Computed values

Compound & Space group & Theory & K$_{0}$ [GPa] & lab value \\
\hline
hematite (Fe$_{2}$O$_{3}$) & - & B3LYP & 203 & bulk modulus = 231 GPa (powder, X-ray diffraction under hydrostatic compression below 30 kbar) \\
Mn$_{4}$FeRu$_{3}$Ni$_{4}$Sn$_{4}$ & P-43m, #215 & MACE-MPA-0 (machine-learned potential) & 159 & - \\
BaPr$_{2}$NiO$_{5}$ & Immm, #71 & r2SCAN+U & 128 & - \\
MnGaGe & P4/nmm, #129 & DFT (r2SCAN) & 76 & - \\